Computed values

Task: estimate the a learned potential, harmonic, on a structure that the potential relaxed and DFT didn't result for WGeSi (P4/nmm) (element: Ge).
Answer: edge ratio ν_high/ν_low of the lowest-lying vibrational band gap predicted by an ML potential (1 for a gapless spectrum) 1, zero-point vibrational energy (ZPVE) from a machine-learning interatomic potential 41.6 meV atom⁻¹, S_vib (298 K, MLIP) 79.2 J/(mol K), MLIP-predicted mean germanium phonon frequency 200 cm⁻¹ and 1D u_rms (Ge, 298 K, ML potential) 0.058 angstrom

Task: estimate the r²SCAN, harmonic result for PtBaHI (R3m) (element: Ba).
Answer: ω_upper/ω_lower of the lowest phonon gap (r2SCAN, 1 if none) 1.2, vibrational zero-point energy at the r²SCAN level 63.7 meV atom⁻¹, S_vib(298 K, r2SCAN) 171.6 J/(mol K), mean vibration frequency of barium atoms with the r²SCAN meta-GGA 74 cm⁻¹, Ba-sublattice mean force constant at the r2SCAN level 55 N/m and RMS displacement of Ba along one axis at 0 K (r2SCAN) 0.0485 angstrom

Task: estimate the PET-MAD, quasi-harmonic to first order, at constant pressure (on a structure that the potential relaxed and DFT didn't) result for YLaSi₂O₇ (C2).
Answer: constant-pressure heat capacity at 300 K from a machine-learning potential 195 J/(mol K)

Q: What does PBEsol+DMFT at 600 K give for V₄KO₈ (I4/m) (double counting: following, kelvin: 600)?
A: The magnetic-ion contribution to the states at the poorer edge of the DMFT gap (0 if there is no gap or a wide band sets it) is 0.0 % and the electronic heat capacity coefficient by DMFT is 114 mJ/(mol K²).

Task: estimate the PET-OMAD-S (machine-learned potential) result for BaH2 (Fm-3m).
Answer: lowest optical-branch frequency at the BZ center (negative for an imaginary mode) 570.0 cm⁻¹, direction-averaged CLTE at 300 K 15.64 ppm/°C, overall Grueneisen parameter (T = 300 K) 1.140, isobaric heat capacity at 300 K 46.59 J/(mol K) and absolute entropy at 298.15 K 58.80 J/(mol K)
In the lab, BaH2 (Pnma) shows a heat capacity of 46 J/(mol K) (298 K). In the lab, BaH2 (orthorhombic, Pnma) shows a standard entropy of 63 J/(mol K).

Task: estimate the a learned potential, harmonic, at constant volume, on a structure that the potential relaxed and DFT didn't result for Tc₂TiZr₂ (I4mm).
Answer: constant-volume heat capacity CV at 298 K (MLIP, harmonic approximation) 117.5 J/(mol K)

Q: What does r²SCAN+rVV10, harmonic give for Ta₂TiCo₂Te₄ (P-3m1)?
A: The ω_upper/ω_lower of the lowest phonon gap (r2SCAN, 1 if none) is 1, the vibrational zero-point energy at the r²SCAN level is 29.0 meV atom⁻¹ and the S_vib(298 K, r2SCAN) is 321.3 J/(mol K).

Q: What does DFT (PBEsol) give for SnPd₂Li (Fm-3m)?
A: The lowest optical-branch frequency at the BZ center (negative for an imaginary mode) is 121.0 cm⁻¹, the direction-averaged CLTE at 300 K is 13.73 ppm/°C, the overall Grueneisen parameter (T = 300 K) is 2.056, the isobaric heat capacity at 300 K is 95.72 J/(mol K) and the absolute entropy at 298.15 K is 140.24 J/(mol K).

Q: What does PET-MAD corrected by r²SCAN, by thermodynamic integration give for Ti5Al11 (P4mm)?
A: The heat of fusion by a potential corrected by DFT is 483 kJ/mol, the volume change on melting (DFT-corrected potential) is 9.4 % and the melting temperature is 1832 K.

Task: estimate the PET-OMAD-S (machine-learned potential) result for Cu₃ZnBe₂ (P-3m1).
Answer: direction-averaged CLTE at 300 K 15.80 ppm/°C, overall Grueneisen parameter (T = 300 K) 1.836, isobaric heat capacity at 300 K 135.60 J/(mol K) and absolute entropy at 298.15 K 168.66 J/(mol K)

Task: estimate the DFT (PBEsol) result for Ir.
Answer: direction-averaged CLTE at 300 K 6.085 ppm/°C, overall Grueneisen parameter (T = 300 K) 2.469, isobaric heat capacity at 300 K 24.86 J/(mol K) and absolute entropy at 298.15 K 35.02 J/(mol K)
Experimentally, it has a linear thermal expansion coefficient of 6.8 10⁻⁶/K (293 K), a Grüneisen parameter of 2.4 (close-packed), a heat capacity of 25.1 J/(mol K) (fcc, 298.15 K) and a standard entropy of 8.5 cal/(mol K) (298 K).

Q: What does PBEsol+DMFT at 600 K with U = 2.5 eV and J = 0.3 eV, paramagnetic give for V₂LiO₄ spinel (u: 2.5, j: 0.3, double counting: following, kelvin: 600)?
A: The gap in the paramagnetic DMFT spectral function is 0.0 eV, the mass enhancement m*/m from DFT+DMFT is 2.0, the DMFT electronic specific heat coefficient per formula unit is 60.7 mJ/(mol K²), the largest PM-state long-lived site magnetic moment along one axis calculated with DMFT is 0.8 μB and the max. local √⟨m_z²⟩ (DMFT) is 1.61 μB.
In experiments on V2LiO4 (Fd-3m), the Sommerfeld coefficient is 420 mJ/(mol K²) (single crystal, approximate, heavy-fermion low-temperature value).

Q: What does PET-MAD, harmonic (on a structure that the potential relaxed and DFT didn't) give for TlYSe2 (R-3m)?
A: The edge ratio ν_high/ν_low of the lowest-lying vibrational band gap predicted by an ML potential (1 for a gapless spectrum) is 1, the zero-point vibrational energy (ZPVE) from a machine-learning interatomic potential is 19.4 meV atom⁻¹, the S_vib (298 K, MLIP) is 184.4 J/(mol K) and the constant-volume heat capacity CV at 298 K (MLIP, harmonic approximation) is 97.2 J/(mol K).

Q: What does PET-MAD, harmonic, at constant volume, on a structure that the potential relaxed and DFT didn't give for AuPdRbCl₄ (P2₁/c)?
A: The constant-volume heat capacity CV at 298 K (MLIP, harmonic approximation) is 164.5 J/(mol K).

Q: What does DFT (PBEsol) give for Sc₄SN₃ (Pm-3m)?
A: The direction-averaged CLTE at 300 K is 12.26 ppm/°C, the overall Grueneisen parameter (T = 300 K) is 2.418, the isobaric heat capacity at 300 K is 167.20 J/(mol K) and the absolute entropy at 298.15 K is 155.84 J/(mol K).

Task: estimate the DFT (PBEsol) result for half-Heusler NiZrGe.
Answer: lowest optical-branch frequency at the BZ center (negative for an imaginary mode) 218.1 cm⁻¹, direction-averaged CLTE at 300 K 7.803 ppm/°C, overall Grueneisen parameter (T = 300 K) 1.528, isobaric heat capacity at 300 K 69.96 J/(mol K), absolute entropy at 298.15 K 85.29 J/(mol K) and refractive index difference ne − no 0.000

Q: What does DFT (PBEsol) give for Al₄Os₃Co (Im-3m)?
A: The direction-averaged CLTE at 300 K is 7.570 ppm/°C, the overall Grueneisen parameter (T = 300 K) is 1.874, the isobaric heat capacity at 300 K is 182.80 J/(mol K) and the absolute entropy at 298.15 K is 212.72 J/(mol K).

Task: estimate the a learned potential, harmonic, at constant volume, on a structure that the potential relaxed and DFT didn't result for Li4Fe2Zr2O9 (Cmmm).
Answer: constant-volume heat capacity CV at 298 K (MLIP, harmonic approximation) 321 J/(mol K)

Task: estimate the PET-OMAD-S (machine-learned potential) result for pyrite FeS₂ (pressure: 20 GPa).
Answer: lowest optical-branch frequency at the BZ center (negative for an imaginary mode) 220.0 cm⁻¹, direction-averaged CLTE at 300 K 5.644 ppm/°C, overall Grueneisen parameter (T = 300 K) 1.580, isobaric heat capacity at 300 K 57.60 J/(mol K) and absolute entropy at 298.15 K 44.01 J/(mol K)
Measurements on FeS2 (Pa-3) at ambient pressure find a Grüneisen parameter of 1.5 (at normal volume (V/V0 = 1)). Measurements on FeS2 (pyrite, Pa-3) at ambient pressure find a linear thermal expansion coefficient of 9.25 10⁻⁶/K and a heat capacity of 62.2 J/(mol K) (298.15 K). Measurements on FeS2 (β, cubic, Pa-3) at ambient pressure find a standard entropy of 53 J/(mol K).

Task: estimate the PET-OMAD-S (machine-learned potential) result for B2 LuAu.
Answer: direction-averaged CLTE at 300 K 14.98 ppm/°C, overall Grueneisen parameter (T = 300 K) 2.239, isobaric heat capacity at 300 K 50.88 J/(mol K) and absolute entropy at 298.15 K 109.20 J/(mol K)

Task: estimate the DFT (PBEsol) result for Mg₂Si (Fm-3m).
Answer: direction-averaged CLTE at 300 K 13.91 ppm/°C, overall Grueneisen parameter (T = 300 K) 1.325, isobaric heat capacity at 300 K 68.61 J/(mol K) and absolute entropy at 298.15 K 76.77 J/(mol K)
Experimentally, it has a linear thermal expansion coefficient of 14.8 10⁻⁶/K (CaF2 type), a Grüneisen parameter of 1.32 (high-temperature value, thermal expansion), a heat capacity of 68.01 J/(mol K) (300 K) and a standard entropy of 75 J/(mol K).

Q: What does PBEsol, harmonic, at constant volume give for Li₂KBN₂ (I4/mmm)?
A: The vibrational heat capacity at 298 K from PBEsol harmonic phonon calculations is 108.6 J/(mol K).

Q: What does r²SCAN+rVV10, harmonic give for GeIr₂Se₃ (P2₁) (element: Ge)?
A: The ω_upper/ω_lower of the lowest phonon gap (r2SCAN, 1 if none) is 1.05, the vibrational zero-point energy at the r²SCAN level is 35.5 meV atom⁻¹, the S_vib(298 K, r2SCAN) is 177.0 J/(mol K), the mean vibration frequency of germanium atoms with the r²SCAN meta-GGA is 218 cm⁻¹, the Ge-sublattice mean force constant at the r2SCAN level is 218 N/m and the RMS displacement of Ge along one axis at 0 K (r2SCAN) is 0.0348 angstrom.

Q: What does r²SCAN, harmonic give for LaReH9 (P-6m2) (element: H)?
A: The ω_upper/ω_lower of the lowest phonon gap (r2SCAN, 1 if none) is 2.52, the vibrational zero-point energy at the r²SCAN level is 174.8 meV atom⁻¹, the S_vib(298 K, r2SCAN) is 118 J/(mol K), the mean vibration frequency of hydrogen atoms with the r²SCAN meta-GGA is 1124 cm⁻¹, the H-sublattice mean force constant at the r2SCAN level is 90 N/m and the RMS displacement of H along one axis at 0 K (r2SCAN) is 0.1394 angstrom.